DFT results

At the r2SCAN with HSE06 band edges level, Ti-site Nb (Nb_{Ti}) in TiSiO4 (space group F-43m) (remark: further charges may be stable) shows a zero phonon line (hole capture at charge 0) of 4.34 eV, a relaxation energy (hole capture at charge 0) of 1.05 eV, a mean phonon energy (hole capture at charge 0) of 116 meV, an emission peak if radiative (hole capture at charge 0) of 3.30 eV and an emission width at 300 K (hole capture at charge 0) of 0.83 eV. According to DFT (r2SCAN), YSc2Ni4Si4 (space group Immm) has a plasma frequency of 2.72 eV, a rms Fermi velocity of 3.30 ×10⁵ m/s, a resistivity times mean free path of 24.1 ×10⁻¹⁶ Ω m², a lowest plasma frequency of 2.00 eV, a highest plasma frequency of 3.38 eV and a resistivity times mean free path along best axis of 17.5 ×10⁻¹⁶ Ω m². At the r2SCAN with HSE06 band edges level, MnSi on Si(100), with segregated Ba (remark: this method failed its lab check) shows an electron barrier of 0.35 eV and a hole barrier of 0.77 eV. At the r2SCAN+SOC level, CaMnP2O8 (space group C2/m) shows a magnetic anisotropy constant of 0.052 MJ/m³ and a magnetic anisotropy energy of 0.045 meV per magnetic atom. According to DFT (r2SCAN), Zn2Cu4MnTi (space group P4/mmm) has a bulk modulus of 132 GPa. At the r2SCAN+rVV10 level, cubic AuZn(110) on C-type Dy2O3(110) (remark: this method failed a lab check: work of separation) shows a work of separation of 1.30 J/m². At the DFT (r2SCAN) level, Cd2NaRb3F9 (space group P-3m1) shows a field gradient Vzz (Na) of -0.27 ×10²¹ V/m², a field gradient's asymmetry (Na) of 0.00, a quadrupole coupling size (Na) of 0.671 MHz, a highest NQR line (Na) of 0.335 MHz, a field gradient Vzz (Cd) of 0.98 ×10²¹ V/m² and a field gradient's asymmetry (Cd) of 0.00. At the hybrid DFT (HSE06) level, Ru3Ge (space group Fm-3m) (on the lattice of Co3Ge) (remark: doubtful) shows a calculated smallest direct gap of 1.049 eV. According to r2SCAN+U, hureaulite (Mn5(HPO4)2(PO4)2·4H2O) has an elastic constant (C11) of 119 GPa, an elastic constant (C12) of 57.9 GPa, an elastic constant (C13) of 52.6 GPa, an elastic constant (C22) of 130 GPa, an elastic constant (C23) of 67.7 GPa and an elastic constant (C33) of 139 GPa. According to DFT (r2SCAN), RhNi3Se6 (space group R3) has a net moment of 0.00 μB/atom. According to DFT (r2SCAN), BaRh3Si6 (space group Cmcm) has a colour CIELAB (L*) of 74, a colour CIELAB (a*) of 1, a colour CIELAB (b*) of 1 and a colour CIELAB (C*) of 1. According to DFT (LDA), TaMoNiAl (space group F-43m) has an energy of formation of -0.15 eV/atom. At the r2SCAN+rVV10 level, hexagonal CaIn2P2(0001) on orthorhombic YF3(101) shows a work of separation of 0.613 J/m², a shortest distance across of 2.22 Å and an interface dipole of 0.460 eV. According to DFT (r2SCAN), AlGaCu2Sr2O7 (space group Ima2) has a hole mass (along b) of 2.7 m_e, a hole mass (along c) of 3.1 m_e and a hole mass (along a) of 28 m_e. At the DFT (r2SCAN) level, CuPd8Ge2 (space group Immm) shows a states at the Fermi level per eV per atom of its element (Pd 4d) of 0.30, a states at the Fermi level per eV per atom of its element (Cu 3d) of 0.29, a states at the Fermi level per eV per atom of its element (Ge 4s) of 0.091 and a states at the Fermi level per eV per atom of its element (Ge 4p) of 0.37. According to DFT (PBEsol), SrAgAs (space group Immm) has a shear modulus (Hill average) of 30.81 GPa, a Young's modulus (Hill average) of 77.67 GPa, an energy relative to the P-6m2 structure of 91.70 meV/atom, a Poisson's ratio (Hill average) of 0.261, a longitudinal speed of sound in a polycrystal of 3.939 km/s and a transverse speed of sound in a polycrystal of 2.241 km/s. According to r2SCAN+U, Fe13Mn17O40 (space group P-1) has a density of 4.90 g/cm³ and an energy above competing phases of 11 meV/atom. At the DFT (r2SCAN) level, Zn9Pd2Ca (space group I4_1/amd) shows a unscreened plasma energy of free electrons of 4.18 eV, a least unscreened plasma energy over polarisations of 4.09 eV, a lowest plasmon of 11.69 eV, a plasmonic quality −ε1/ε2 at 633 nm of 0.91, a sunlight absorbed by an opaque piece of 26 % and a daylight through a 10 nm film of 28 %. According to r2SCAN+rVV10, cubic ScN(100) on half-Heusler ZrCoBi(100) has a work of separation of 1.46 J/m², a shortest distance across of 1.89 Å and an interface dipole of -0.150 eV. According to DFT (r2SCAN), Al12Ni7La2 (space group P-6) (remark: metallic, and in good metals electrons carry most of the heat) has a bulk over shear modulus of 2.23, a longitudinal sound speed of 6.04 km/s, a transverse sound speed of 3.20 km/s, a mean sound speed of 3.58 km/s, a Debye temperature of 428 K and a minimum lattice thermal conductivity of 1.1 W/(m K). According to hybrid DFT (HSE06), CsBr4 (space group P2_1/c) has a calculated least direct gap of 3.11 eV and a calculated band gap with spin-orbit coupling of 3.03 eV. At the r2SCAN with HSE06 band edges level, a H interstitial (H_{i}) in MoY6O12 (space group R-3) (remark: further charges may be stable) shows a zero phonon line (hole capture at charge 0) of 2.60 eV, a relaxation energy (hole capture at charge 0) of 0.88 eV, a mean phonon energy (hole capture at charge 0) of 72 meV, a lower bound on the Huang Rhys factor (hole capture at charge 0) of 12.2, a classical barrier to nonradiative capture (hole capture at charge 0) of 0.85 eV and an emission peak if radiative (hole capture at charge 0) of 1.73 eV. At the rVV10 level, a nanosheet of NbS2 (space group R3m) (N = 4 layers) shows a cleavage energy of 0.58 J/m2. According to G0W0 from r2SCAN, Sr3Ir (space group Pnma) (start: r²SCAN) has a lifetime of electrons at 2 eV by G0W0 of 3.5 fs, an inelastic mean free path of electrons at 2 eV by G0W0 of 0.7 nm, a lifetime of holes at 2 eV by G0W0 of 4.9 fs, an inelastic mean free path of holes at 2 eV by G0W0 of 0.2 nm and an inelastic mean free path of electrons at 5 eV by G0W0 of 0.2 nm. According to rev-vdW-DF2, PtSn2HfS8 (space group P3m1) (+1.2% equibiaxial strain in (0001)) has a volume of 22.2 Å³/atom. According to DFT (r2SCAN), Zr4ScN (space group C2/c) has an interband ε2 (3 eV) of 12 and an interband ε2 (5 eV) of 7.3. According to HSE06+SOC, Ni4Ti2HfAs4 (space group Pm) has a undoped conductivity over relaxation time (third, 300 K) of 11 ×10¹⁸ per Ω m s, a undoped conductivity over relaxation time (third, 600 K) of 13 ×10¹⁸ per Ω m s and a undoped conductivity over relaxation time (third, 900 K) of 15 ×10¹⁸ per Ω m s. At the DFT (PBEsol) level, LiBa2PtO6 (space group P4/mmm) shows an energy of formation of -1.51 eV/atom. At the vdW-DF3-opt1 level, MoWSi4 (space group Cmmm) shows a density of states within about 0.2 eV of the Fermi level of 0.084 states/eV per atom. At the DFT (r2SCAN) level, GaZnHf (space group P-6m2) shows a states at Fermi level with spin-orbit coupling of 0.34 per eV per atom. According to r2SCAN+U, the (01-11) surface of FeAl2F9 (space group P-3m1) (ending in half a plane of F over FeAl2F6, from the bulk band edges) has a surface electron affinity of 7.07 eV. Experimentally, LuPrSe3 (Cmcm) has a band gap of 1.56 eV (powder, diffuse reflectance). According to DD-r2SCANH, LuPrSe3 (space group Cmcm) (using the r2SCAN-rVV10 relaxed structure) (remark: 4f levels left out) has a calculated band gap of 1.35 eV.